First-principles data

| compound | symmetry | case | observed | functional | remark | V/N [Å³/atom] |
|---|---|---|---|---|---|---|
| ScPt2Zn3 | No. 191 | - | - | DFT-PBEsol | - | 16 |
| Rb3BAs2 | No. 15 | at a pressure of 1.5 GPa | Rb3BAs2 (C2/c) at ambient pressure: volume 34.62 Å³/atom (diffraction) | DFT-HSE06 | - | 33 |
| Na4Sc3AlO8 | No. 166 | - | - | DFT-r2SCAN | - | 11 |
| Ba3SnTe4 | P4/mmm | - | - | r²SCAN+rVV10 | - | 41 |
| AgHgZnInSeS3 | No. 1 | - | - | DFT-r2SCAN | - | 24 |
| Sr3SSe2 | P-3m1 | at 0.5 GPa | - | PET-MAD-S 1.6+D3(BJ) (machine-learned potential) | - | 29 |
| delafossite CuFeO2 | No. 166 | - | volume 11.41 Å³/atom (diffraction) | vdW-DF2 | - | 12 |
| Rb2Cu2TiS4 | P42/mcm | - | volume 22.95 Å³/atom (153 K, diffraction) | DFT-r2SCAN | - | 23 |
| TiTe | No. 62 | - | TiTe (P63/mmc): volume 20.34 Å³/atom (diffraction) | DFT-r2SCAN | - | 23 |
| B2 HfCo | - | - | volume 15.84 Å³/atom (diffraction) | DFT-PBEsol | - | 15 |
| GaSb | Fm-3m | - | - | PET-OMAD-S (machine-learned potential) | - | 23 |
| Ba2RhZnN | No. 123 | - | - | r²SCAN+rVV10 | - | 25 |
| ZnLaYAl | No. 216 | - | - | DFT-HSE06 | - | 25 |
| Pb2Cu(OH)2Cl3 | No. 142 | - | volume 18.17 Å³/atom (293 K, diffraction) | r²SCAN+rVV10 | - | 18 |
| CaZn3O4 | Cm | P1 order with 46% unlike pairs | - | rigid-ion Morse (force field) | doubtful: it relaxed to a cell whose proportions differ from the given one's by over 8% | 13 |
| Ti4Bi2Sb5As | Amm2 | - | - | DFT-PBEsol | - | 21 |
| PtO(SeO4) | No. 2 | - | - | r²SCAN+rVV10 | - | 12 |
| YHfNi2 | P4/mmm | - | - | MACE-MPA-0 (machine-learned potential) | - | 18 |
| IrAg3 | No. 65 | - | - | DFT-PBEsol | - | 16 |
| NiPd2O4 | No. 65 | - | - | DFT-HSE06 | doubtful: it relaxed to a cell whose proportions differ from the given one's by over 8% | 11 |
| Sc3Mg12Zr | P4/mmm | - | - | DFT-r2SCAN | - | 23 |
| TaNbMo2 | No. 6 | - | - | OFR2 | - | 16 |
| Hf2N2O | No. 139 | - | - | DFT-r2SCAN | - | 17 |
| 1T-HfS2 | No. 164 | - | - | DFT (LDA) | - | 21 |